Computed values

ClHg<sub>3</sub>I<sub>2</sub>P [#6] / r2SCAN meta-GGA / direction-averaged hole mass m<sub>h</sub> (harmonic mean) 0.254 m_e
Na3InI5Cl [P1] / r2SCAN meta-GGA / average ε<sub>∞</sub> 3.704 / isotropically averaged refractive index n(λ → ∞) 1.925
C22H30N12O8Zn [P-1] / r2SCAN+rVV10 / convex hull distance ΔE<sub>hull</sub> 187 meV atom⁻¹ / E<sub>coh</sub> 4.71 eV atom⁻¹ / mass per unit volume 1.69 g/cc
In<sub>3</sub>La<sub>3</sub>Pd<sub>2</sub> [#189] / r2SCAN meta-GGA / size of the Pd NMR quadrupolar coupling C<sub>Q</sub> 203 MHz / highest Pd NQR frequency 61.0 MHz / principal EFG component V<sub>zz</sub> at the In site -9.86 ×10²¹ V/m² / indium electric field gradient (EFG) asymmetry parameter 0.40 / size of the In NMR quadrupolar coupling C<sub>Q</sub> 184 MHz / highest In NQR frequency 30.3 MHz
non-crystalline Ta<sub>2</sub>O<sub>5</sub>, titanium substitutional on tantalum (Ti<sub>Ta</sub>) / HSE06 hybrid DFT (remark: this method missed its lab check; a learned potential made the glass) / standard deviation over sites of the vertical charge transition level above the VBM, charge 0 to -1 0.15 eV / standard deviation over sites of the vertical charge transition level above the VBM, charge -2 to -1 0.38 eV
Br<sub>4</sub>KSb [#12] / PBEsol+D3 (remark: without LO-TO splitting) / highest optical phonon frequency at Γ 186 cm^-1
CCaN<sub>2</sub> [#166], T/K = 300 / r2SCAN meta-GGA / lattice thermal conductivity 16 W/m·K / lattice thermal conductivity κ<sub>l</sub> in the absence of isotopic disorder 16 W/m·K / κ<sub>ph</sub> with boundary scattering for 100 nm grains 12 W/m·K / thermal diffusivity α (lattice only) 8.1 mm²/s / C<sub>V</sub> 1.94 MJ/(m³ K) / heat-capacity-weighted relative anharmonic linewidth (% of phonon frequency) 1.3
HgO<sub>4</sub>Y<sub>2</sub> [#12] / r2SCAN meta-GGA / mass per unit volume 7.08 g/cc / energy relative to competing phases -16 meV atom⁻¹ / E<sub>coh</sub> 5.76 eV atom⁻¹
Ba<sub>2</sub>Cr<sub>2</sub>O<sub>13</sub>Ti<sub>4</sub> [#12] / r2SCAN+U / largest magnetic moment from the spin density integrated over an atomic sphere 2.35 μB
gray As [R-3m] / LAK (remark: it relaxed far from the starting structure) / average volume per atom 29.4 Å3/atom [lab value: volume 21.53 Å³/atom (diffraction)]
AlCo<sub>3</sub>Pt<sub>2</sub> [#10], constrained to the FeCo<sub>3</sub>Pt<sub>2</sub> lattice / r2SCAN meta-GGA (remark: doubtful: the cells may differ in a second way, such as a distortion that only some of them made, so their differences needn't come from the stated change) / lowest q = 0 optical phonon frequency ν<sub>opt</sub> (minus sign if imaginary) -73.73 cm^-1
CoMn [#221] / r2SCAN meta-GGA / 3d-projected electron count per Mn site in the occupied bands 5.8 / Mn 3d-band center vs. E<sub>F</sub> (occupied states) -2.14 eV / 3d-projected electron count per Co site in the occupied bands 7.9 / Co 3d-band center vs. E<sub>F</sub> (occupied states) -1.86 eV